[SCAN+rVV10] NaBrF2 [R-3m], at 15 GPa: average electron effective mass = 0.72 mₑ
[r²SCAN] DyOsB₂ [Pnma, no. 62]: unscreened Drude plasma frequency ħω_p = 2.00 eV, smallest principal value of unscreened ħω_p = 1.74 eV, lowest bulk plasmon energy = 19.97 eV, solar absorptance of an opaque sample = 51 %, visible transmittance T_vis at a film thickness of 10 nm = 24 %, width of the photon-energy range with hyperbolic dispersion = 0.00 eV
[r²SCAN] Mn₂AlTe₄ [Pnma, no. 62]: elastic shear modulus = 16 GPa, modulus of elasticity = 42 GPa
[PET-MAD-S 1.6+D3(BJ) (machine-learned potential)] MgZnSi₂Sb₃P [P1, no. 1], uniaxially strained by +0.8% along [001]: frequency of the lowest Γ-point optical mode (negative values denote imaginary frequencies) = 60.10 cm^-1
[r²SCAN] AlSiO₃(OH) [P2₁/c, no. 14]: root-mean-square displacement of Al along one axis at 298 K = 0.056 Å, root-mean-square displacement of H along one axis at 298 K = 0.121 Å, root-mean-square displacement of Si along one axis at 298 K = 0.055 Å, root-mean-square displacement of O along one axis at 298 K = 0.061 Å
[r²SCAN+D4] cubic zirconium(IV) carbide: longitudinal sound speed = 8.40 km s⁻¹, transverse sound velocity = 5.14 km s⁻¹, ΘD = 718 K [observed: longitudinal speed of sound = 8.24 km/s (298 K), Debye temperature = 699 K (experimental value quoted from Chang)]
[r²SCAN with HSE06 band edges] HoAsO4 [I41/amd], As on Ho's site (remark: further charges may be stable; 4f levels left out): ε(+2/+1) − Ev = 0.73 eV, Ec − ε(+2/+1) = 5.35 eV, ε(+1/0) − Ev = 1.11 eV, Ec − ε(+1/0) = 4.96 eV
[r²SCAN with HSE06 band edges] elemental silicon-I, Taᵢ defect: ε(+2/+1) − Ev = 0.26 eV, Ec − ε(+2/+1) = 0.88 eV, ε(+1/0) − Ev = 0.63 eV, Ec − ε(+1/0) = 0.51 eV, ε(0/-1) − Ev = 1.02 eV, Ec − ε(0/-1) = 0.12 eV [observed: Si (Fd-3m): defect level above the valence band = 0.19 eV (for Ta, double donor, probably interstitial), defect level above the valence band = 0.24 eV (for Ta, double donor, interstitial), defect level below the conduction band = 0.58 eV (for Ta, donor, probably interstitial), defect level below the conduction band = 0.22 eV (for Ta, acceptor, probably interstitial), defect level below the conduction band = 0.22 eV (for Ta, acceptor, interstitial)]
[TASK] WVSTe₃ [P3m1, no. 156]: calculated energy band gap = 0.00 eV
[rev-vdW-DF2] Ge₂W₂S₃Se₅ [P3m1, no. 156]: enthalpy of formation = -0.29 eV per atom
[r²SCAN with HSE06 band edges] barium tetrafluoroborate [C2/m, no. 12], V_B defect: number of unpaired electrons per defect of charge +1 = 0.00, number of unpaired electrons per defect of charge 0 = 1, number of unpaired electrons per defect of charge -1 = 0.00, number of unpaired electrons per defect of charge -2 = 1, number of unpaired electrons per defect of charge -3 = 0.00
[r²SCAN] Th₄NiGe₈(1 1 2) surface [Pmm2, no. 25], nonmagnetic calculation: surface energy per unit area = 1.09 J/m^2
[r²SCAN+rVV10] MnFeS₂ [P4̄m2, no. 115], at T = 600 K: median group velocity of heat-carrying phonons along the direction of lowest thermal conductivity = 1.2 km s⁻¹, median lifetime of phonons carrying heat along the worst-conducting direction = 11 ps
[HSE06 + SOC] Ba₂SrAl₂As₄ [C2/m, no. 12], electrons: maximum S²σ/τ at 600 K for abs(S) ≥ 100 μV/K = 14 ×10¹⁰ W/(m K² s)
[r²SCAN+rVV10] amorphous Al40Hf38La22 oxide (remark: a learned potential made the glass): κ_min (Cahill-Pohl, 300 K) = 0.96 W/(m K), high-temperature k_min from the Cahill model = 1.1 W/(m K), longitudinal speed of sound = 5.18 km s⁻¹, transverse sound velocity = 2.71 km s⁻¹
[LDA] lithium tetrathiophosphate [I4̄2m, no. 121]: frequency of the lowest Γ-point optical mode (negative values denote imaginary frequencies) = 90.63 cm^-1, average ε∞ = 4.508, long-wavelength refractive index n∞ averaged over polarisation directions = 2.123, double refraction (ne − no) = 0.059
[r²SCAN shifted to the HSE06 gap] Sc3SbO7 [C2221]: long-wavelength refractive index = 1.99, optical permittivity ε_opt = 3.98, n at 589 nm = 2.03, Δn(λ → ∞) = 0.019, birefringence at 589 nm = 0.020, reciprocal dispersive power = 40
[r²SCAN+rVV10] cobalt disilicide (111)/zinc selenide (110) interface (remark: this method failed a lab check: work of separation): ideal work of separation = 0.90 J/m^2
[SevenNet-0+D3(BJ) (machine-learned potential)] HgZn₃Se₂Te₂ [P3m1, no. 156], uniaxially strained by +3% along [112̄0] (remark: without LO-TO splitting): maximum zone-center phonon frequency (no LO-TO splitting) = 204 cm^-1
[r²SCAN+U] TiVO₄(1 0 0) surface [I4₁md, no. 109]: adsorption energy of H = -1.03 eV
[r²SCAN] ZrV₄W [F4̄3m, no. 216]: volume dependence of the magnetic moment, ∂ln m/∂ln V = 10.1, bulk modulus −V(∂P/∂V) = 193 GPa
[r²SCAN+rVV10] C8H24InPSi2 [P-1]: average electron effective mass = 0.58 mₑ
[r²SCAN] Sc2Mg2AuCd3 [P-4m2]: plasma frequency = 4.72 eV, root-mean-square Fermi velocity = 7.13 ×10⁵ m/s, bulk resistivity × electron mean free path = 16.8 ×10⁻¹⁶ Ω m², minimum unscreened plasma frequency = 4.39 eV, largest principal value of ωp = 4.87 eV, ρ × λ (best axis) = 15.4 ×10⁻¹⁶ Ω m²
[optB86b-vdW] TiZr₂Ag [Cmmm, no. 65]: DOS near EF (about ±0.4 eV) = 0.907 states/eV per atom